DFT results

r²SCAN predicts that AgH₃F₄ (R3̄c) has a CBM effective mass of 0.58 m_0.
r2SCAN+U predicts that GaMoO₄ (I4₁md) (temperature: 300 K) has a lattice thermal conductivity κL in the a direction of 12 W/(m K), a b-axis lattice thermal conductivity of 12 W/(m K) and a lattice thermal conductivity along the c axis of 12 W/(m K).
r2SCAN+D3(BJ) predicts that a sheet of AlAsSiS (P3m1) (layer number N = 1) (remark: doubtful) has a surface ionisation energy of 6.0 eV.
r2SCAN+rVV10 gives gamma′-GaSe (R-3m) an atomic volume of 25 Å3/atom. As measured, GaSe (P63/mmc) has a volume of 24.13 Å³/atom (diffraction).
r²SCAN gives CuPtO₄ (I4₁md) a density of 8.71 g/cm3.
r²SCAN gives Sr₃PdGa₂ (Pnma) a number of 4d electrons per palladium atom in filled states of 9.5, a centroid of the occupied Pd 4d PDOS (EF = 0) of -3.17 eV, a number of 4s electrons per gallium atom in filled states of 1.6, a centroid of the occupied Ga 4s PDOS (EF = 0) of -5.94 eV, a number of 4p electrons per gallium atom in filled states of 2.9 and a centroid of the occupied Ga 4p PDOS (EF = 0) of -1.31 eV.
r²SCAN gives Ca₂Ti₆O₁₁N₂ (Cm) a m*h,b of 2.9 m_0, a hole eff. mass (13° from a) of 18 m_0 and an effective mass of holes at 13° to the ab-plane normal of 36 m_0.
r²SCAN gives VAg5 (P2/m) (at 1.5 GPa) a calculated band gap of 0.0 eV.
HSE gives Cs₃Ag₂NiCl₉ (P3̄m1) a maximum absolute local magnetic moment on Ni (atomic-sphere integration) of 1.62 μB.
LAK predicts that the neutral hydrogen interstitial (Hᵢ) in MgCdSSe (P3m1) (simulation box of 48 atoms) (remark: doubtful: the moment doesn't fit the electron count, so bands are partly filled on this k-mesh) has a M_tot per cell of 0.778 μB and a highest spin magnetic moment among all atomic sites of 0.149 μB.
GGA-PBEsol gives CaPtAs₂O₈ (C2/m) a static dielectric constant ε0 of 15.
r2SCAN+D3(BJ) predicts that CuInSn₂O₆ (R3) has a near-Fermi-level density of states (DOS, window half-width ≈ 0.2 eV) of 0.740 states/eV per atom.
r2SCAN with HSE06 band edges predicts that crystalline NiW in contact with a-HfSiO₄ (remark: a learned potential made the glass; doubtful) has a barrier height ΦBp of 4.222 eV.
r²SCAN gives NbWMo₂B₄ (Amm2) a density of states at the Fermi level with spin-orbit coupling of 0.38 per eV per atom.
r²SCAN gives Cu₂C₅NH₄SBr (Pc) a static dielectric constant ε0 of 5.
r2SCAN+rVV10 predicts that Mg3(AsO4)2·8H2O (C2/m) has an energy above hull (E_hull) of 0.0 meV/atom, a cohesive energy Ec of 4.07 eV atom⁻¹ and a density of 2.71 g/cm3. Experimentally, Mg3(AsO4)2·8H2O (C2/m) has a density of 2.609 g/cm³ (hoernesite, artificial).